Calculated properties

When TiSiC$_2$ (P$\bar{4}$m2, No. 115) (-0.8% biaxial strain in the (110) plane) is calculated with DFT (PBEsol), the theoretical minimum direct band gap is 0.405 eV.

When Cs$_2$Ni$_2$As$_2$O$_3$(AsO$_4$)$_2$ (P3, No. 143) is calculated with r2SCAN+U, the mass per unit volume is 4.36 g/cm^3 and the decomposition energy (negative if stable) is 29 meV atom⁻¹.

We ran DFT (r2SCAN) on HfMoN (P3m1) and found that its Debye temperature derived from elastic moduli is 458.0 K.

We ran DFT (r2SCAN) on the thallium palladium selenide Tl$_2$Pd$_5$Se$_6$ (R$\bar{3}$m, No. 166) and found that its net magnetic moment μ is 0.00 μ_B/atom.

We ran PET-OMAD-S (machine-learned potential) on LiHNb2O6 (R3) and found that its wavenumber of the lowest-lying optical phonon at the Brillouin zone centre (negative if imaginary) is -1403 cm-1.

We ran r2SCAN+rVV10 on PdTeS (P2$_1$2$_1$2$_1$, No. 19) and found that its mass per unit volume is 6.42 g/cm^3, its decomposition energy (negative if stable) is 35 meV atom⁻¹ and its cohesion energy is 3.65 eV/atom.

We ran DFT (PBE) on Eu$_3$SiO (Pnma, No. 62) and found that its theoretical VBM–CBM gap is 0.00 eV.

We ran DFT (r2SCAN) on LiMgF3 (R3c) and found that its static dielectric constant κ is 6.8.

We ran GW (G0W0 from PBE) on antifluorite sodium sulphide (Fm$\bar{3}$m, No. 225) (+2% biaxial strain in the (001) plane) and found that its theoretical VBM–CBM gap is 4.06 eV.

We ran DFT (PBEsol) on the Au-Pb compound AuPb (P6$_3$/mmc, No. 194) and found that its intrinsic coherence length ξ$_0$ is 2726 nm, its λ⟨ω²⟩ is 27 meV², its London penetration depth λ$_L$ in the clean limit is 33 nm and its logarithmic average phonon frequency ω$_{log}$ is 5.9 meV.

When tetragonal zirconium oxysulfide is calculated with DFT (r2SCAN), the theoretical E$_P$ at the smallest direct gap is 0.00 eV and the theoretical optical absorption edge minus bandgap is 0.83 eV.

When Ca2PbHfO6 (P21/c) is calculated with r2SCAN+rVV10, the mass per unit volume is 7.17 g/cm^3, the decomposition energy (negative if stable) is 10 meV atom⁻¹ and the cohesion energy is 5.99 eV/atom.

We ran DFT (r2SCAN) on RbNaSiO$_3$ (Cmce, No. 64) and found that its average volume per atom is 16.9 Å^3/atom.

When wurtzite gallium(III) nitride (-0.75% biaxial strain in the (0001) plane) is calculated with DFT (PBEsol) (remark: doubtful), the average in-plane normal stress (+ tensile, − compressive) is -3.163 GPa.

We ran DFT (LDA) on rock-salt zirconium monocarbide (at 6 GPa) and found that its average volume per atom is 12.3 Å^3/atom. In the lab, ZrC (Fm-3m) at ambient pressure shows a volume of 12.98 Å³/atom (298 K, diffraction).

We ran DFT (PBEsol) on a film with its surfaces parallel to the (10$\bar{1}$0) planes of Ti (titanium) (about 13 Å thick) and found that its E$_{vac}$ − E$_F$ is 3.94 eV.

We ran r2SCAN+D4 on bct-boron nitride and found that its average volume per atom is 6.1 Å^3/atom. Experimentally, BN (F-43m) has a volume of 5.91 Å³/atom (diffraction).

When the (10$\bar{1}$2) surface plane of barium copper silicide BaCuSi (P6$_3$/mmc, No. 194) is calculated with DFT (PBE), the specific surface energy is 0.58 J m-2.

When the Ba-In compound BaIn (Pm$\bar{3}$m, No. 221) is calculated with DFT (PBE), the average volume per atom is 39.1 Å^3/atom.

When the Ta-Ga compound Ta$_5$Ga$_3$ (P6$_3$/mcm, No. 193) is calculated with DFT (r2SCAN), the ΔE$_f$ is -0.24 eV/atom. In the lab, Ta5Ga3 (I4/mcm) shows a formation enthalpy of -226.4 kJ/mol, or -0.2933 eV/atom (powder, direct synthesis calorimetry at 1373 K).

When Cs$_2$CdGeI$_6$ (Amm2, No. 38) is calculated with hybrid DFT (HSE06), the theoretical direct gap E$_g$^dir is 1.92 eV.

We ran DFT (PBEsol) on Si7Ge (P-43m) and found that its Hill shear modulus is 60.32 GPa, its Young's modulus (Voigt–Reuss–Hill average) is 148.1 GPa, its highest zone-center phonon frequency of the computed cell is 497.8 cm-1, its ΔH$_{mix}$ from the Fd$\bar{3}$m end members Ge and Si is 5.079 meV atom⁻¹, its polycrystalline Poisson's ratio ν (Hill average) is 0.228 and its Vickers hardness (empirical model) is 9.108 GPa.

When Rb2O6IBr (R3m) is calculated with DFT (PBEsol), the mass per unit volume is 4.405 g/cm^3, the average nearest-neighbor distance ⟨d$_{NN}$⟩ is 2.010 Å, the a is 6.240 Å, the cell parameter along the c axis is 15.89 Å, the mean Br–neighbor distance (3 nearest neighbors) is 1.691 Å and the mean I–neighbor distance (3 nearest neighbors) is 1.822 Å.

When the magnesium cadmium zinc oxide MgCd$_2$ZnO$_4$ (P3m1, No. 156) is calculated with HSE06@PBE, the theoretical minimum direct band gap is 1.767 eV.

We ran DFT (PBEsol) on half-Heusler ScPdSb (F$\bar{4}$3m, No. 216) (remark: without LO-TO splitting) and found that its highest Γ-point phonon frequency is 219 cm-1.

We ran r2SCAN+U on CsNi$_2$OF$_5$ (I$\bar{4}$m2, No. 119) and found that its ΔE$_f$ is -2.05 eV/atom.

When Hg3Te2I2 (I213) is calculated with hybrid DFT (HSE06), the theoretical VBM–CBM gap is 2.49 eV. Experimentally, Hg3Te2I2 (C2/c) has a band gap of 1.93 eV.

We ran rev-vdW-DF2 on an atomically thin sheet of SnSb$_2$Te$_4$ (R$\bar{3}$m, No. 166) (2 layers) and found that its cleaving energy is 0.37 J m-2.

When bcc barium metal (at 1.5 GPa) is calculated with PBEsol+SOC, the DOS within ~0.2 eV of E$_F$ is 1.267 states/eV per atom and the mean Fermi speed is 3.861 10⁵ m/s.

We ran DFT (r2SCAN) on the yttrium gallium sulfide Y$_3$GaS$_6$ (Cmc2$_1$, No. 36) and found that its theoretical VBM–CBM gap is 2.50 eV. Measurements on it find a band gap of 2.88 eV (powder, optical absorption edge).

When Ga$_2$AlP$_2$N (I$\bar{4}$m2, No. 119) is calculated with DFT (LDA), the wavenumber of the lowest-lying optical phonon at the Brillouin zone centre (negative if imaginary) is 107.6 cm-1.

When LiCuTe (F-43m) is calculated with DFT (r2SCAN), the mass per unit volume is 5.48 g/cm^3, the decomposition energy (negative if stable) is 77 meV atom⁻¹ and the cohesion energy is 3.14 eV/atom.